First-principles data

Calculations on NbMoCSi (P3m1) with GGA-PBEsol yield a lowest q = 0 optical phonon frequency ν_opt (minus sign if imaginary) of 174.6 cm⁻¹, a basal-plane ρe-ph at 300 K of 85.53 μΩ·cm, a phonon-induced electrical resistivity in the c direction at 300 K of 73.50 μΩ·cm, a λ of 0.875 and a mean free path of electrons at 300 K of 1.591 nm.

With PET-OMat-S (machine-learned potential), we obtain for MoSi₂C₃ (P3m1) a lowest q = 0 optical phonon frequency ν_opt (minus sign if imaginary) of 123.2 cm⁻¹.

Calculations on WSiC2 (R3m) with GGA-PBEsol yield a lowest q = 0 optical phonon frequency ν_opt (minus sign if imaginary) of 133.3 cm⁻¹.

Calculations on W₂CSi (Pmm2) with MACE-MPA-0 (machine-learned potential) yield a lowest q = 0 optical phonon frequency ν_opt (minus sign if imaginary) of 70.65 cm⁻¹.

With r²SCAN, we obtain for PtCu3 (Pm-3m) (+1.5% biaxial strain in the (111) plane, other dimensions held) a lowest q = 0 optical phonon frequency ν_opt (minus sign if imaginary) of 128.1 cm⁻¹.

Calculations on AlB2-type NbB2 (P6/mmm) (+2% biaxial strain in the (11-20) plane) with GGA-PBEsol yield a lowest q = 0 optical phonon frequency ν_opt (minus sign if imaginary) of 386.7 cm⁻¹, a λ of 0.753 and a mean free path of electrons at 300 K of 6.407 nm. Experimentally, unstrained NbB2 (P6/mmm) has an electron–phonon coupling constant of 0.36 (polycrystal, by McMillan's formula, McMillan formula from calorimetric Tc and Debye temperature).

Calculations on CsRu₂O₆ (Fd3̄m) with MACE-MPA-0 (machine-learned potential) yield a lowest q = 0 optical phonon frequency ν_opt (minus sign if imaginary) of 29.12 cm⁻¹.

Calculations on L12 trinickel silicide (+1.6% uniaxial strain along [111]) with r²SCAN yield a lowest q = 0 optical phonon frequency ν_opt (minus sign if imaginary) of 202.8 cm⁻¹.

With r2SCAN+rVV10, we obtain for boron nitride (BN) (P6̄m2) (-0.8% biaxial strain in the (0001) plane) a lowest q = 0 optical phonon frequency ν_opt (minus sign if imaginary) of 54.17 cm⁻¹.

Calculations on InS (C2/m) with CHGNet 0.3.0+D3(BJ) (machine-learned potential) (remark: doubtful: it relaxed to a cell whose proportions differ from the given one's by over 8%) yield a lowest q = 0 optical phonon frequency ν_opt (minus sign if imaginary) of 29.85 cm⁻¹.

With GGA-PBEsol, we obtain for InB3N4 (P-43m) a lowest q = 0 optical phonon frequency ν_opt (minus sign if imaginary) of 271.3 cm⁻¹, a directionally averaged lattice thermal conductivity κL at 300 K of 15.67 W/m-K and a Tr(κL)/3 at 300 K with zero isotopic mass variance of 15.81 W/m-K.

With PET-OMat-S (machine-learned potential), we obtain for rock-salt TiN (Fm-3m) (+3% uniaxial strain along [001]) a lowest q = 0 optical phonon frequency ν_opt (minus sign if imaginary) of 412.5 cm⁻¹.